First-principles data

We ran r2SCAN, averaged at 300 K on AgAuBr2 (Pccm) and found that its mean hole mass is 0.48 mₑ.
We ran PET-OMAD-S (machine-learned potential) on 3C-SiC (F-43m) (at 4 GPa) and found that its longitudinal speed of sound in a polycrystal is 11.89 km/s, its transverse speed of sound in a polycrystal is 7.335 km/s and its elastic Debye temperature is 1112 K. Measurements on SiC (3C, F-43m) at ambient pressure find a Debye temperature of 1200 K. Measurements on SiC (cubic, F-43m) at ambient pressure find a longitudinal speed of sound of 11.2 km/s. Measurements on SiC (phase not stated) at ambient pressure find a transverse speed of sound of 7485 m/s (ceramic).
When TlCa2AsTe4 (Cm) is calculated with r2SCAN, of the electrons alone, at long wavelengths, the refractive index is 3.677 and the birefringence is 0.514.
We ran GGA-PBE on LaHfNbO6 (C2) and found that its theoretical least direct gap is 3.87 eV.
When delafossite InAgO2 (R-3m) is calculated with GGA-PBEsol (remark: without LO-TO splitting), the top optical phonon is 601 cm⁻¹. In the lab, it shows a highest zone-centre phonon of 614 cm⁻¹ (3-layer polytype, powder, Raman).
We ran VASP (PBEsol with hybrid band edges) on Ge, doped with 10^20.11 cm⁻³ In, grown at 600 °C and found that its log10 of the holes per cm³ is 20.11.
When CaF2 (Fm-3m) (at 4 gigapascals) is calculated with GGA-PBEsol, the theoretical band gap is 7.49 eV. As measured, CaF2 (fluorite, Fm-3m) at ambient pressure has a band gap of 12.0 eV.
When antifluorite Rb2Te (Fm-3m) is calculated with HSE, the theoretical band gap is 2.60 eV. In experiments on Rb2Te (phase not stated), the band gap is 3.3 eV.
When AgThSi (P63/mmc) is calculated with r²SCAN, the energy of formation is -0.48 eV per atom.
When NaCa2Pd3As3 (P-6m2) is calculated with r²SCAN, the volume is 20.9 Å³ per atom.
We ran GGA-PBE on cubic Laves phase PuNi2 (Fd-3m) and found that its volume is 15.1 Å³ per atom. In the lab, it shows a volume of 15.29 Å³/atom (diffraction).
We ran r2SCAN+rVV10 on Lu2OSe2 (P21/c) and found that its volume is 21.1 Å³ per atom.
We ran r2SCAN+U on Lu2Cr3O12 (P1) and found that its density is 3.93 g/cm³ and its energy above competing phases is 11 meV/atom.
When PtNaKAs2 (P-1) is calculated with r²SCAN, the volume is 21.8 Å³ per atom.
We ran r²SCAN on CsCl-type RhLu and found that its volume is 18.5 Å³ per atom. Measurements on RhLu (Pm-3m) find a volume of 18.53 Å³/atom (diffraction).
We ran rev-vdW-DF2 on MoTeI (F-43m) and found that its density is 7.23 g/cm³ and its energy above competing phases is 85 meV/atom.